Calculated properties

[r2SCAN meta-GGA] YMnPd6 in #123: volume per atom = 16 Å³/atom
[PET-MAD-S 1.6 (machine-learned potential)] W2GeSn3 in #8, [010], [001] shear strain component = +2.25%: E_strain = 4.359 meV atom⁻¹, τ_shear = 3.422 GPa
[r2SCAN meta-GGA] BaGeTeO6 in #149: calculated density = 5.44 g/cc, decomposition energy (negative if stable) = -55 meV atom⁻¹, E_coh = 4.76 eV per atom
[DFT (PBEsol)] TiMo2Ge in Fm-3m: ΔH_f = 0.0 eV per atom
[r2SCAN meta-GGA] Sc6Zn2CO in #225: solar absorptance at zero transmittance = 53 %, visible light transmittance of a 10 nm film = 26 %, average interband ε₂ between 800 and 2500 nm = 18
[PBE0] α-Al2O3 in #167, Si-Zn pair (Si_Al–Zn_Al): binding energy of the complex (Si_Al[+1] + Zn_Al[+1] ⇌ (Si_Al–Zn_Al)[+2], positive = bound) = -0.15 eV, binding energy of the complex (Si_Al[+1] + Zn_Al[0] ⇌ (Si_Al–Zn_Al)[+1], positive = bound) = 0.16 eV, binding energy of the complex (Si_Al[+1] + Zn_Al[-1] ⇌ (Si_Al–Zn_Al)[0], positive = bound) = 0.62 eV, binding energy of the complex (Si_Al[-1] + Zn_Al[-1] ⇌ (Si_Al–Zn_Al)[-2], positive = bound) = -0.05 eV
[Boltzmann equation in r2SCAN+rVV10] Zn2Sn2As3P in #5: fractional contribution of intermode tunnelling to κ_ph at T = 300 K from the phonon Boltzmann equation in r2SCAN = 1.00 %, κ_L anisotropy (max/min) at 300 K from the r²SCAN phonon BTE = 1.11, r2SCAN BTE phonon thermal conductivity κ_ph in the direction of poorest heat conduction at 300 K = 17.53 W/m·K, mean ratio of phonon line width to phonon frequency at 300 K (DFT-BTE, r2SCAN) = 1.10 %, directionally averaged lattice thermal conductivity κ_L at 300 K from the r2SCAN phonon BTE = 18.55 W/m·K; vs experimental value: ZnSnP0.5As1.5 (alloy, I-42d): thermal conductivity = 2.8 W/(m K) (300 K, flash thermal diffusivity)
[r2SCAN+rVV10] Rb6AtCl5 in #12: electron density-of-states effective mass = 0.40 mₑ, effective conduction band density of states (300 K) = 6.3e+18 cm^-3, energy difference between the first and second conduction bands = 1.83 eV, valence-band hole effective mass = 15 mₑ, hole density-of-states effective mass = 9.9 mₑ, effective density of states for holes at T = 300 K = 7.8e+20 cm^-3
[r2SCAN meta-GGA] Nb2MoRh9 in #123: average Bader volume per Nb atom = 12.0 Å3, average Bader volume per Mo atom = 12.5 Å3, average Bader volume per Rh atom = 15.0 Å3
[r2SCAN+rVV10] Li3MgPt4Te4 in #215: volume per atom = 20 Å³/atom
[r2SCAN+rVV10] AgSb4Se7 in #164: ΔH_f = -0.3 eV per atom
[r2SCAN meta-GGA] BaPd2SnSb in P4/nmm: (ρλ)_max (worst transport axis) = 56.0 ×10⁻¹⁶ Ω m²
[HSE06 hybrid DFT] xenotime-type ScAsO4: calculated lowest direct bandgap = 6.00 eV, calculated SOC-corrected band gap = 6.00 eV
[r2SCAN meta-GGA] CuNiCoS4 in Imma: modulus of rigidity = 52.2 GPa, Young's modulus = 137 GPa, ν = 0.31, calculated density = 4.83 g/cc, modulus of hydrostatic compression = 119 GPa, universal anisotropy = 0.02
[r2SCAN meta-GGA] (111) HfGe surface in #225, half a plane of Hf termination above Ge: vacuum work function = 2.9 eV
[r2SCAN meta-GGA] SrCaTi2O6 in #123: calculated direct gap E_g,dir = 2.560 eV